## monoclinic PbV6O11 (space group #12)
r2SCAN+U results
V/N: 11 Å³/atom
measured: PbV6O11 (P63/mmc): volume = 10.88 Å³/atom (diffraction)

## ScWN3 (space group R3c)
DFT (r2SCAN) results
V/N: 12 Å³/atom

## rhombohedral MgAl2O4 (space group #160)
DFT (r2SCAN) results
V/N: 9 Å³/atom
measured: MgAl2O4 (Fd-3m): volume = 9.42 Å³/atom (diffraction)

## trigonal LiInPaCl6 (space group #163)
r2SCAN+rVV10 results
V/N: 30 Å³/atom

## trigonal SrAl2H2 (space group #164)
DFT-PBEsol results
V/N: 16 Å³/atom
measured: volume = 16.75 Å³/atom (diffraction)

## monoclinic BaPtAu11 (space group #12)
DFT (r2SCAN) results
V/N: 20 Å³/atom

## CoAu3Sn4 (space group P-3m1)
r2SCAN+rVV10 results
V/N: 21 Å³/atom

## CdI2-type GeI2 (space group #164), under biaxial strain of +1.5% in the (0001) plane
rVV10 results
V/N: 37 Å³/atom
measured: unstrained GeI2 (P-6m2): volume = 32.94 Å³/atom (diffraction)

## HfZrO4 (space group Pc)
DFT (r2SCAN) results
V/N: 12 Å³/atom

## monoclinic La3B2 (space group #12)
DFT (r2SCAN) results
V/N: 25 Å³/atom

## orthorhombic NaInSeS (space group #24)
r2SCAN+rVV10 results
V/N: 27 Å³/atom

## CrPSeS3 (space group C2/m)
r2SCAN+rVV10 results
V/N: 21 Å³/atom

## rhombohedral Y7PdBr12 (space group #148)
r2SCAN+rVV10 results
V/N: 30 Å³/atom

## monoclinic ScSe2 (space group #12)
DFT (r2SCAN) results
V/N: 23 Å³/atom

## rhombohedral PbSn4S5 (space group #166)
TM results
V/N: 24 Å³/atom

## CuZr2Sb3 (space group P-4m2), +2% biaxial strain in the (001) plane
DFT (LDA) results
V/N: 22 Å³/atom
measured: unstrained CuZr2Sb3 (P-4m2): volume = 22.51 Å³/atom (diffraction)

## trigonal Cs2YScS4 (space group #164)
DFT-PBEsol results
V/N: 26 Å³/atom

## cubic ordered GaAs0.875P0.125 (space group #216)
DFT (r2SCAN) results
V/N: 22 Å³/atom

## β-PtO2 (space group #58)
DFT-PBEsol results
V/N: 11 Å³/atom

## rhombohedral Mo6Ni7 (space group #166), [1-100] axis strained uniaxially by +1%
DFT-PBEsol results
V/N: 12 Å³/atom

## cubic Na2LiSb (space group #225)
hybrid DFT (HSE06) results
V/N: 24 Å³/atom

## monoclinic SrCa3Sn4O12 (space group #6)
DFT (r2SCAN) results
V/N: 13 Å³/atom

## NbNi2B2 (space group C2/m)
DFT (r2SCAN) results
V/N: 10 Å³/atom

## monoclinic Cs2TlYCl6 (space group #14)
r2SCAN+rVV10 results
V/N: 35 Å³/atom